First-principles data

1. orthorhombic Al<sub>6</sub>Ag<sub>6</sub>Sc (Immm, No. 71): r2SCAN meta-GGA distance to the convex hull 53 meV/atom, atomisation energy per atom 3.43 eV atom⁻¹, Fermi-level density of states 0.27 per eV per atom, bare linear specific-heat coefficient γ<sub>b</sub> 8.3 mJ/(mol K²), ρ 6.43 g/cc
2. rhombohedral NiCoFe<sub>5</sub> (R3m, No. 160): PBEsol+DMFT Sommerfeld coefficient γ 58.170 mJ/(mol K²)
3. orthorhombic Au<sub>7</sub>Ca<sub>3</sub>Si<sub>4</sub> (Imm2, No. 44): r2SCAN meta-GGA distance to the convex hull 31 meV/atom, atomisation energy per atom 4.02 eV atom⁻¹, Fermi-level density of states 0.32 per eV per atom, bare linear specific-heat coefficient γ<sub>b</sub> 10.6 mJ/(mol K²), ρ 10.05 g/cc, formation enthalpy with spin-orbit coupling -0.552 eV atom⁻¹
4. monoclinic Ni<sub>4</sub>Pt<sub>5</sub> (C2/m, No. 12): PBEsol+DMFT Sommerfeld coefficient γ 64.107 mJ/(mol K²)
5. tetragonal AlTaRh<sub>2</sub> (I4/mmm, No. 139): r2SCAN meta-GGA distance to the convex hull 40 meV/atom, atomisation energy per atom 6.43 eV atom⁻¹, Fermi-level density of states 0.33 per eV per atom, bare linear specific-heat coefficient γ<sub>b</sub> 3.16 mJ/(mol K²), ρ 11.66 g/cc, formation enthalpy with spin-orbit coupling -0.826 eV atom⁻¹
6. YSi2 (C2/m): r2SCAN meta-GGA constant-volume heat capacity at 50 K 11.7 J/(mol K), constant-volume heat capacity at 100 K 34.5 J/(mol K), constant-volume heat capacity at 200 K 57.9 J/(mol K), constant-volume heat capacity at 298 K 66.0 J/(mol K), constant-volume heat capacity at 600 K 72.3 J/(mol K), constant-volume heat capacity at 1000 K 73.8 J/(mol K)
7. kotulskite (PdTe) (P63/mmc): PBEsol+DMFT Sommerfeld coefficient γ 2.526 mJ/(mol K²); vs lab value: Sommerfeld coefficient 6.3 mJ/(mol K²) (below 10 K, from the heat capacity, on a polycrystal)
8. tetragonal AlCoGe (P4/nmm, No. 129), -1% equibiaxial strain in (110): PBEsol+DMFT Sommerfeld coefficient γ 5.415 mJ/(mol K²)
9. Si<sub>0.5</sub>B<sub>0.45</sub>K<sub>0.05</sub>O<sub>1.7</sub> glass: r2SCAN+rVV10 (remark: a learned potential made the glass; the cells have voids) lattice vibrational entropy at 300 K 1.76 k_B per atom, zero-point energy per atom 114 meV/atom
10. rhombohedral ZnCo<sub>4</sub>Cr<sub>3</sub> (R-3m, No. 166): PBEsol+DMFT Sommerfeld coefficient γ 193.92 mJ/(mol K²)
11. Ti3Pd5 (Ibam): r2SCAN meta-GGA distance to the convex hull 3 meV/atom, atomisation energy per atom 4.94 eV atom⁻¹, Fermi-level density of states 0.67 per eV per atom, bare linear specific-heat coefficient γ<sub>b</sub> 12.64 mJ/(mol K²), ρ 9.20 g/cc
12. monoclinic RhCu<sub>2</sub>Br<sub>6</sub> (C2/m, No. 12): r2SCAN+rVV10 distance to the convex hull 25 meV/atom, atomisation energy per atom 3.01 eV atom⁻¹, Fermi-level density of states 0.55 per eV per atom, bare linear specific-heat coefficient γ<sub>b</sub> 11.70 mJ/(mol K²), ρ 5.49 g/cc
13. ilmenite-type magnesium metagermanate (MgGeO3): PET-OMAD-S (machine-learned potential) orientation-averaged linear thermal expansion coefficient α<sub>L</sub>(300 K) 7.326 ppm/K, CTE perpendicular to c at 300 K 7.509 ppm/K, CTE ∥ c at 300 K 6.960 ppm/K, macroscopic Grüneisen parameter at 300 K 1.231, isobaric heat capacity at 300 K 90.75 J/(mol K), standard entropy at 298.15 K 72.25 J/(mol K); vs lab value: linear thermal expansion coefficient 7.77 10⁻⁶/K (333 K, X-ray powder diffraction), linear thermal expansion coefficient 6.84 10⁻⁶/K (in the basal plane, 315 K, X-ray powder diffraction); MgGeO3 (phase not stated): standard entropy 70.5 J/(mol K) (298 K)
14. tetragonal Rh<sub>2</sub>NbTi<sub>5</sub> (I4/mmm, No. 139): r2SCAN meta-GGA distance to the convex hull 68 meV/atom, atomisation energy per atom 5.52 eV atom⁻¹, Fermi-level density of states 0.76 per eV per atom, bare linear specific-heat coefficient γ<sub>b</sub> 14.32 mJ/(mol K²), ρ 7.10 g/cc
15. orthorhombic ZnCd<sub>2</sub>Se<sub>3</sub> (Cmc2<sub>1</sub>, No. 36): a learned potential, harmonic, at constant volume, on a structure that the potential relaxed and DFT didn't constant-volume heat capacity C<sub>V</sub> at 298 K (MLIP, harmonic approximation) 142.8 J/(mol K)
16. InGaAl2Sb4 (P-4m2): DFT (PBEsol) lowest zone-center optical phonon frequency (negative if imaginary) 38.28 cm-1, orientation-averaged linear thermal expansion coefficient α<sub>L</sub>(300 K) 4.910 ppm/K, macroscopic Grüneisen parameter at 300 K 0.580, isobaric heat capacity at 300 K 187.76 J/(mol K), standard entropy at 298.15 K 299.68 J/(mol K)